DFT results

Ge3As6S (C2/m, no. 12) by PET-MAD, harmonic, at constant volume, on a structure that the potential relaxed and DFT didn't -> harmonic heat capacity at 298 K by a learned potential 233 J/(mol K)
Sr2SnO4 (Pbam, no. 55) by a learned potential, harmonic, at constant volume, without any electrons' part, on a structure that the potential relaxed and DFT didn't -> harmonic heat capacity at 298 K by a learned potential 142.8 J/(mol K)
Cu5Sn4 with gold occupying 3 out of 15 copper sites and bismuth occupying 2 out of 12 tin sites by r²SCAN -> relative volume change upon formation from the pure elements -5.71 %, formation energy relative to the pure elements -0.0287 eV/atom, formation energy relative to competing phases 0.044 eV/atom
MgAl2TiO6 (P63mc, no. 186) by PET-MAD, harmonic, at constant volume, on a structure that the potential relaxed and DFT didn't -> harmonic heat capacity at 298 K by a learned potential 172 J/(mol K)
Cu10Sn3 with platinum occupying 10 out of 20 copper sites and lead occupying 2 out of 6 tin sites by r²SCAN (remark: it fails the test of stability) -> relative volume change upon formation from the pure elements -7.11 %, formation energy relative to the pure elements -0.207 eV/atom, formation energy relative to competing phases 0.13 eV/atom
Ba2InSn3 (Fmmm) by r²SCAN -> energy above the convex hull 89 meV per atom, crystal binding energy relative to isolated atoms 3.32 eV atom⁻¹, total DOS at the Fermi energy 0.58 per eV per atom, bare Sommerfeld coefficient 8.28 mJ/(mol K²), mass per unit volume 5.75 g cm⁻³, DFT+SOC formation energy -0.613 eV atom⁻¹
Zr2As3Se (P4mm, no. 99) by r2SCAN, harmonic -> upper-to-lower edge frequency ratio of the lowest phonon band gap (r2SCAN, 1 if no gap) 1, DFT-r2SCAN zero point energy 30.3 meV per atom, vibrational contribution to the entropy at 298 K using the r²SCAN functional 195.6 J/(mol K)
La8RhIrPt2 (P2/m, no. 10) by r²SCAN -> energy above the convex hull 52 meV per atom, crystal binding energy relative to isolated atoms 5.35 eV atom⁻¹, total DOS at the Fermi energy 0.76 per eV per atom, bare Sommerfeld coefficient 21.5 mJ/(mol K²), mass per unit volume 7.49 g cm⁻³, DFT+SOC formation energy -0.716 eV atom⁻¹
MgAg2Ga6 (P6/mmm, no. 191) by r²SCAN -> energy above the convex hull 135 meV per atom, crystal binding energy relative to isolated atoms 2.64 eV atom⁻¹, total DOS at the Fermi energy 0.35 per eV per atom, bare Sommerfeld coefficient 7.29 mJ/(mol K²), mass per unit volume 6.82 g cm⁻³
Ni5Pd2 (Ibam, no. 72) by PBEsol+DMFT at 600 K with a fixed double counting -> DMFT magnetic-ion character of the band-edge states (lesser of the two edge values, 0 if there is no gap or a broad band defines it) 0.00 %, electronic heat capacity coefficient by DMFT 177.8 mJ/(mol K²)
antifluorite Li2O by r²SCAN -> heat capacity C_v at 50 K 1.2 J/(mol K), heat capacity C_v at 100 K 9.9 J/(mol K), heat capacity C_v at 200 K 35.4 J/(mol K), heat capacity C_v at 298 K 51.3 J/(mol K), heat capacity C_v at 600 K 67.5 J/(mol K), heat capacity C_v at 1000 K 72.0 J/(mol K) [experimental value: heat capacity = 54.09 J/(mol K) (298.15 K, evaluated compilation)]
(100)-oriented Co4PtNi8 surface (C2/m, no. 12), 3.9 Å film by PBEsol+DMFT -> Sommerfeld constant 491.1 mJ/(mol K²)
Y4AsSe3 (Pm-3m, no. 221) by r²SCAN -> energy above the convex hull 4 meV per atom, crystal binding energy relative to isolated atoms 5.37 eV atom⁻¹, total DOS at the Fermi energy 0.42 per eV per atom, bare Sommerfeld coefficient 7.84 mJ/(mol K²), mass per unit volume 5.76 g cm⁻³
BaMo6Te3S3 (P-6, no. 174) by r2SCAN+rVV10 -> energy above the convex hull 24 meV per atom, crystal binding energy relative to isolated atoms 4.98 eV atom⁻¹, total DOS at the Fermi energy 0.013 per eV per atom, bare Sommerfeld coefficient 0.4 mJ/(mol K²), mass per unit volume 6.14 g cm⁻³, DFT+SOC formation energy -0.749 eV atom⁻¹
Hf3Ru4Al (R-3m, no. 166) by r²SCAN -> energy above the convex hull 0.0 meV per atom, crystal binding energy relative to isolated atoms 6.83 eV atom⁻¹, total DOS at the Fermi energy 0.37 per eV per atom, bare Sommerfeld coefficient 7.04 mJ/(mol K²), mass per unit volume 12.56 g cm⁻³, DFT+SOC formation energy -0.856 eV atom⁻¹
HfVAl (Amm2, no. 38) by r²SCAN -> energy above the convex hull 35 meV per atom, crystal binding energy relative to isolated atoms 5.19 eV atom⁻¹, total DOS at the Fermi energy 0.73 per eV per atom, bare Sommerfeld coefficient 5.16 mJ/(mol K²), mass per unit volume 8.27 g cm⁻³, DFT+SOC formation energy -0.322 eV atom⁻¹